Computed values

- fluorite-type SrF2: PBE volume per atom 17 Å³ per atom [observed: volume 15.54 Å³/atom (diffraction)]
- CuAlSe2 (space group R-3m): SevenNet-l3i5 (machine-learned potential) volume per atom 23 Å³ per atom [observed: CuAlSe2 (I-42d): volume 21.54 Å³/atom (diffraction)]
- Li3AuS2 (space group Ibam, orthorhombic): HSE06 theoretical minimum direct band gap 2.74 eV
- LiBaVO4 (space group P6_3, hexagonal): r2SCAN volume per atom 15 Å³ per atom
- SrCaBi (space group I4/mmm, tetragonal): r²SCAN+rVV10 E_f -1.0 eV per atom
- Fe2P-type Ni2P: the RPA on formation and cohesion (on PBEsol's orbitals) RPA formation energy -0.42 eV per atom [observed: formation enthalpy -44 kcal/mol (298 K)]
- LiGaSeS (space group Cc, monoclinic): a calculation of effective masses (r²SCAN on HSE06's structure, without spin-orbit coupling) hole effective mass in the lightest direction 0.44 m_e, maximum eigenvalue of the hole effective-mass tensor 2.91 m_e, energy separation between the highest and second-highest valence bands at the VBM k-point 0.23 eV, smallest r²SCAN direct gap between the first and second conduction bands near the band edge 0.51 eV, closest approach in energy of the top valence band to the next lower band around the VBM 0.15 eV, energy of the lowest opposite-spin conduction state above the conduction band minimum 0.00 eV
- RbNa2Ag3As2 (space group R-3m, rhombohedral): r²SCAN+rVV10 crystal density 5.17 g cm⁻³, decomposition energy ΔEd (compound minus competing phases) -4 meV atom⁻¹, cohesive energy per atom 2.72 eV per atom
- Mn4B6O13 (space group I-43m, cubic), double counting: following, kelvin: 600: PBEsol+DMFT at 600 K, paramagnetic paramagnetic DFT+DMFT gap 4.6 eV, largest long-time local moment (z component, paramagnetic DMFT) 4.8 Bohr magnetons, highest DMFT-calculated instantaneous local moment along the quantization axis 4.86 Bohr magnetons
- Ruddlesden-Popper Sr2TiO4 (space group I4/mmm), -1.5% uniaxial strain along [001]: LDA theoretical bandgap energy 1.9 eV [observed: unstrained Sr2TiO4 (I4/mmm): band gap 3.52 eV (powder, 295 K, diffuse reflectance)]
- Y3Sb5O12 (space group I-43m, cubic): r²SCAN+rVV10 E_f -2.5 eV per atom
- SmBi3O4Cl4 (space group Pmm2, orthorhombic): vdW-DF3-opt2 (remark: 4f moments left out) magnetic moment 0.0 μ_B/atom
- ThTe (space group Pm-3m): r2SCAN crystal density 10.36 g cm⁻³, decomposition energy ΔEd (compound minus competing phases) -72 meV atom⁻¹, cohesive energy per atom 5.35 eV per atom, Fermi-level density of states 0.43 per eV per atom [observed: density 10.61 g/cm³ (CsCl type, X-ray density)]
- Ca4NiO5 (space group R-3m): r²SCAN+U crystal density 3.92 g cm⁻³, decomposition energy ΔEd (compound minus competing phases) 40 meV atom⁻¹
- CaAgZn2 (space group Fm-3m, cubic): PBE volume per atom 19 Å³ per atom
- CaRhIrAs2 (space group I-4m2): r2SCAN crystal density 8.58 g cm⁻³, cohesive energy per atom 4.82 eV per atom, Fermi-level density of states 0.38 per eV per atom